DFT results

CuF5Sb [C2/c, No. 15] by r²SCAN+U+rVV10 -> Cu 3d PDOS per atom integrated over occupied states 9.1, centroid of the occupied Cu 3d PDOS (E_VBM = 0) -2.89 eV, Sb 5s PDOS per atom integrated over occupied states 1.7, centroid of the occupied Sb 5s PDOS (E_VBM = 0) -4.96 eV, Sb 5p PDOS per atom integrated over occupied states 1.1, centroid of the occupied Sb 5p PDOS (E_VBM = 0) -3.85 eV
Au3C6N6NaPd [P312, No. 149], at 16 GPa by GGA-PBEsol (remark: doubtful: the average over energy may be far from the value at the Fermi level itself, and can even change the other way) -> DOS within ~0.4 eV of E_F 0.328 states/eV per atom
Fe-Ni-Pd compound Fe2NiPd [P4/mmm, No. 123], (111) surface plane by r²SCAN -> surface energy 2.0 J m⁻²
Hf-Co-Ru compound Hf3CoRu2 [P4/mmm, No. 123] by r²SCAN -> magnitude of the Ru quadrupole coupling constant 8.38 MHz, highest pure quadrupole resonance frequency of ruthenium 2.51 MHz
CSc5Se4 [I4/mmm, No. 139] by r²SCAN -> closest Sc–C contact distance 2.14 angstrom, closest Sc–Se contact distance 2.67 angstrom
AgH4MoNS4 [I-4, No. 82], p-type transport by r²SCAN + SOC (remark: The undoped crystal's own electrons and holes change the coefficient by 10 μV/K or more up to 10¹⁸ per cm³ at 900 K, and the second set's often at heavier doping and lower temperature too. Those values hang on the gap, and on giving electrons and holes the same relaxation time. r2SCAN usually makes a gap too narrow. HSE06 gives these bands a gap of 2.02 eV) -> Seebeck coefficient S at T = 600 K and doping concentration 1e+18 cm⁻³ 774 μV K⁻¹, Seebeck coefficient S at T = 600 K and doping concentration 1e+19 cm⁻³ 575 μV K⁻¹, Seebeck coefficient S at T = 600 K and doping concentration 1e+20 cm⁻³ 377 μV K⁻¹, Seebeck coefficient S at T = 600 K and doping concentration 1e+21 cm⁻³ 178 μV K⁻¹
palladium aluminum iridium oxide (PdAlIrO6) [P-31c, No. 163] by r²SCAN -> Bader partial charge averaged over Pd sites 1.52 e, Bader partial charge averaged over Al sites 2.59 e, Bader partial charge averaged over Ir sites 2.12 e, Bader partial charge averaged over O sites -1.04 e
palmierite-type Ba3Nb2O8 by r²SCAN -> hydrostatic pressure coefficient of the energy gap 36.2 meV/GPa, calculated derivative of the band gap with respect to ln V -2.53 eV, calculated rate of change of the minimum vertical gap with the natural logarithm of volume -3.62 eV, bulk modulus of elasticity 69.9 GPa
CeOsSi3 [I4mm] by r²SCAN -> ε″ (interband, 0.5 eV) 35, ε″ (interband, 0.75 eV) 34, ε″ (interband, 1 eV) 33, ε″ (interband, 1.25 eV) 27, ε″ (interband, 1.5 eV) 29, ε″ (interband, 2 eV) 19
TiPt [P4/nmm] by WC -> DOS within ~0.2 eV of E_F 1.107 states/eV per atom, mean Fermi velocity ⟨v_F⟩ 3.241 10⁵ m/s
Na-Sr-Hg-Bi compound NaSrHgBi [F-43m, No. 216] by GGA-PBEsol -> calculated E_g^dir 0.314 eV
selenium dioxide [P1, No. 1] by BEEF-vdW -> K_0 14 GPa
KLuMo2O8 [P-3m1] by r²SCAN -> E_above_hull 21 meV atom⁻¹, cohesive energy of the solid 5.86 eV atom⁻¹, ρ 4.03 g cm⁻³
Fe-Co compound Fe5Co4 [I4/mmm, No. 139], (301) surface plane by r²SCAN -> surface energy 2.6 J m⁻²
Na2LiPt2O6 [C2/m] by r²SCAN -> closest Pt–O contact distance 2.00 angstrom, closest Li–O contact distance 2.08 angstrom, closest Na–O contact distance 2.35 angstrom
Sr3V2O8 [R-3m], electrons by HSE06 + SOC -> Seebeck coefficient S at T = 600 K and doping concentration 1e+18 cm⁻³ -755 μV K⁻¹, Seebeck coefficient S at T = 600 K and doping concentration 1e+19 cm⁻³ -556 μV K⁻¹, Seebeck coefficient S at T = 600 K and doping concentration 1e+20 cm⁻³ -358 μV K⁻¹, Seebeck coefficient S at T = 600 K and doping concentration 1e+21 cm⁻³ -165 μV K⁻¹
B2O5Te [C2/c, No. 15] by r²SCAN+rVV10 -> electron affinity (EA) of a single layer 3.20 eV, monolayer thickness between outermost atomic centers 3.67 angstrom, interlayer d-spacing of the bulk 4.61 angstrom, nearest atom-pair distance across the interlayer gap 2.83 angstrom
rock-salt LaSb [Fm-3m] by revPBE+D3 -> cell volume per atom 33 Å³ per atom; vs measured: volume 34.35 Å³/atom (diffraction)
calcium zinc fluoride (CaZnF5) [C2/c, No. 15] by PET-MAD-S 1.6 (machine-learned potential) -> G_VRH 28.43 GPa, E_Hill 75.47 GPa, Poisson's ratio (Hill) 0.327, longitudinal sound speed in the polycrystalline material 5.751 km/s, transverse wave speed c_T in a polycrystalline solid 2.914 km/s, Debye temperature from elastic constants 401.6 K
2H-copper gallium oxide by r²SCAN -> vibrational free energy F_vib at T = 50 K 65 meV atom⁻¹, vibrational free energy F_vib at T = 100 K 63 meV atom⁻¹, vibrational free energy F_vib at T = 200 K 53 meV atom⁻¹, vibrational free energy F_vib at T = 298 K 36 meV atom⁻¹, vibrational free energy F_vib at T = 600 K -53 meV atom⁻¹, vibrational free energy F_vib at T = 1000 K -227 meV atom⁻¹
rock-salt rubidium fluoride [Fm-3m, No. 225], p-type transport by HSE06 + SOC -> Seebeck coefficient S at T = 300 K and doping concentration 1e+18 cm⁻³ 883 μV K⁻¹, Seebeck coefficient S at T = 300 K and doping concentration 1e+19 cm⁻³ 685 μV K⁻¹, Seebeck coefficient S at T = 300 K and doping concentration 1e+20 cm⁻³ 487 μV K⁻¹, Seebeck coefficient S at T = 300 K and doping concentration 1e+21 cm⁻³ 295 μV K⁻¹
strontium manganese germanide (SrMnGe3) [P63/mmc, No. 194] by r²SCAN -> magnetic moment per atom 0.5 Bohr magnetons per atom
Ba2OS [Pmn21, No. 31] by r²SCAN -> powder SHG coefficient 5.58 pm/V, maximum SHG coefficient d for parallel pump and harmonic polarizations 12.9 pm/V, Miller δ 0.159 pm/V
Zr-Ru-Al compound ZrRuAl [Cmcm, No. 63] by LDA -> DOS within ~0.2 eV of E_F 0.582 states/eV per atom